First-principles data

r²SCAN+rVV10 shifted to the HSE06 gap gives CsLiPbBr4 in P21/m a n(0) of 1.95, a high-frequency dielectric constant ε∞ of 3.79, a refractive index at 589 nm of 2.01, an optical birefringence (λ → ∞) of 0.089, a birefringence at 589 nm of 0.098 and an Abbe number of 20.
r2SCAN gives SrAl4C2N2 in P42/m an incompressibility of 154 GPa.
HSE06+BSE gives strontium metavanadate in C2/m (ε_biax = +2.4% in the (010) plane, all other strains zero) a lowest direct exciton binding energy of 1.628 eV, a lowest optically allowed excitonic transition energy of 2.677 eV and a refractive index at λ = 589 nm from the Bethe–Salpeter equation of 2.264.
r2SCAN gives Ru3Zn in P-6m2 an ε2^inter(0.5 eV) of 28, an ε2^inter(0.75 eV) of 49, an ε2^inter(1 eV) of 83, an ε2^inter(1.25 eV) of 71, an ε2^inter(1.5 eV) of 58 and an ε2^inter(2 eV) of 56.
r2SCAN predicts that CaCoPN in P4/nmm has an ε2^inter(0.5 eV) of 6.7, an ε2^inter(0.75 eV) of 7.0, an ε2^inter(1 eV) of 7.2, an ε2^inter(1.25 eV) of 6.4, an ε2^inter(1.5 eV) of 4.3 and an ε2^inter(2 eV) of 3.9.
r²SCAN+rVV10 predicts that RbHgSb in P63/mmc has a zz component of the Rb electric-field-gradient tensor in its principal axis system of -0.88 ×10²¹ V/m², a ηQ(Rb) of 0.00, a modulus of the rubidium nuclear quadrupole coupling e²Qq/h of 2.83 MHz, a highest zero-field quadrupole resonance frequency of the Rb nuclei of 1.42 MHz, a zz component of the Sb electric-field-gradient tensor in its principal axis system of -34.4 ×10²¹ V/m² and a ηQ(Sb) of 0.00.
r2SCAN gives ZrPdZn2 in Pmmn an absorption cross section per particle volume (C_abs/V) for a small sphere immersed in water, 400 to 700 nm of 16 μm²/μm³ and an absorption cross section per particle volume (C_abs/V) for a small sphere immersed in water, 700 to 1350 nm of 4.6 μm²/μm³.
HSE06 + spin-orbit coupling gives CaRu2As2 in I4/mmm a Seebeck coefficient α at 300 K without doping of -1 μV K⁻¹, a Seebeck coefficient α at 600 K without doping of -2 μV K⁻¹ and a Seebeck coefficient α at 900 K without doping of -2 μV K⁻¹.
r2SCAN predicts that Na2UN3 in C2/m has a minimum uranium–nitrogen bond distance d_min of 1.94 Å and a minimum sodium–nitrogen bond distance d_min of 2.36 Å.
PET-MAD-S 1.6 (machine-learned potential) predicts that Au2ZnSiS4 in I-4 has a lowest Γ-point phonon frequency excluding acoustic modes (imaginary reported as negative) of -55.23 cm⁻¹.
rVV10 gives C16H10ZnN4O2 in P-1 (external pressure of 4 GPa) an orientationally averaged effective hole mass (harmonic average) of 1.779 m₀.
r2SCAN predicts that CeRh3 in Pm-3m has a minimum cerium–rhodium bond distance d_min of 2.85 Å.
HSE06 predicts that La2CoO5 in Pnma has a largest sphere-integrated Co moment magnitude of 2.36 μB and a largest sphere-integrated O moment magnitude of 0.19 μB.
r2SCAN gives AuCr4Se8 in F-43m a DOS at EF with SOC of 0.45 per eV per atom.
r2SCAN gives ReB2 on F-terminated diamond(110) an interface energy per unit area of -0.60 J/m^2.
r²SCAN+U+rVV10 gives InTiVCl6 in C2/c a formation energy relative to the convex hull of 23 meV/atom and a mass per unit volume of 2.92 g/cm³.
r2SCAN predicts that MgZr2Pt in P4mm has an ε2^inter(0.5 eV) of 26, an ε2^inter(0.75 eV) of 29, an ε2^inter(1 eV) of 43, an ε2^inter(1.25 eV) of 47, an ε2^inter(1.5 eV) of 37 and an ε2^inter(2 eV) of 23.
RS-DDH predicts that magnesium telluride in R3m has a computed VBM–CBM gap of 3.68 eV. Measurements on MgTe (phase not stated) find a band gap of 3.49 eV.
r²SCAN+U shifted to the HSE06 gap gives La3WO7 in P21/m a computed blueshift of the absorption onset from the bandgap of 0.93 eV, an absorption threshold for vertical transitions at α = 10 μm⁻¹ of 2.80 eV, a linear absorption coefficient (direct transitions, 589 nm) of 0.063 per μm and a η_max of an ideal 0.5 μm thick solar cell (direct transitions only) of 10.6 %.
r2SCAN gives a neutral Ba monovacancy (V_Ba) in BaGeTeO6 in P-6c2 (Ba-rich) a defect formation energy (no ionic relaxation) of 13.06 eV and a change in net magnetic moment of 2 μB.
r2SCAN gives BaPd4B(001) surface in Pnma (terminated by Pd over Ba) a half the trace of the surface stress tensor (tensile positive) of 0.5 N/m.
HSE06 predicts that Ce2AlVO6 in P21/c has a largest sphere-integrated V moment magnitude of 1.50 μB and a largest sphere-integrated Ce moment magnitude of 0.95 μB.
r²SCAN+U gives LiCo(SO4)(OH) in P21/c a largest magnetic moment from the spin density integrated over an atomic sphere of 2.60 μB, an avg. spin splitting (VBM − 1 eV to VBM) of 0.025 eV, an avg. spin splitting (CBM to CBM + 1 eV) of 0.005 eV and an E(best non-AM order) − E(best AM order) of 0.0 meV per magnetic atom.
PBEsol gives chalcopyrite ZnSnP2 in I-42d (+2.4% biaxial strain in the (100) plane) a lowest Γ-point phonon frequency excluding acoustic modes (imaginary reported as negative) of 81.12 cm⁻¹, a directionally averaged lattice thermal conductivity κL at 300 K of 33.91 W/(m K), a lattice thermal conductivity perpendicular to the c axis at 300 K of 33.05 W/(m K), a lattice thermal conductivity in the c direction at 300 K of 35.64 W/(m K) and an isotropic average of the lattice thermal conductivity tensor at 300 K in the absence of isotopic disorder of 38.58 W/(m K). In the lab, unstrained ZnSnP2 (I-42d) shows a thermal conductivity of 4.2 W/(m K) (polycrystal, 300 K, flash thermal diffusivity).